Calculated properties

tetragonal Nb2ZnAl5 in P4/mmm
functional: r²SCAN
computed band gap: 0.0 eV

orthorhombic LaScSi3 in Cmcm
functional: r2SCAN+rVV10
computed band gap: 0.0 eV

orthorhombic TeSeO4 in Pmc21
functional: r2SCAN+D3(BJ)
computed band gap: 3.7 eV

orthorhombic CsEuMnO3 in Cmcm
functional: HSE06
computed band gap: 1.7 eV

trigonal MnPbTeO6 in P312
functional: HISS
remark: not the ground state
computed band gap: 2.7 eV

tetragonal V3S2 in I4/mmm
functional: HSE06
computed band gap: 0.0 eV

CaAg2GeS4 in I-42m, -0.5% uniaxial strain along [001]
functional: PBEsol
computed band gap: 0.0 eV

monoclinic Pb6S5 in C2/m
functional: HSE06 with spin-orbit coupling
computed band gap: 0.0 eV

KPdPuSe3 in Cmcm
functional: HSE06
computed band gap: 0.0 eV

ZrNbGa in I4/mmm
functional: r²SCAN
computed band gap: 0.0 eV

trigonal CoCuIn3 in P3m1, (11-20)-plane biaxial strain: +1%
functional: r²SCAN
computed band gap: 0.0 eV

rhombohedral Rb5CuSb2 in R-3m
functional: HSE06
computed band gap: 1.4 eV

tetragonal Ti6Fe2Co3Ir in I4mm, (110)-plane biaxial strain: -3%
functional: PBEsol
computed band gap: 0.0 eV

orthorhombic ScAl4N5 in Immm, (001)-plane biaxial strain: -2.4%
functional: LAK
computed band gap: 2.2 eV
lab value: Al0.8Sc0.2N (alloy, P63mc): band gap 5.0 eV (film, absorption edge from spectroscopic ellipsometry)

monoclinic SrBi2O4 in C2/m, (100)-plane biaxial strain: -0.75%
functional: PBE0+SOC
computed band gap: 4.3 eV

rhombohedral ZrHgS2 in R-3m
functional: HSE06
computed band gap: 0.5 eV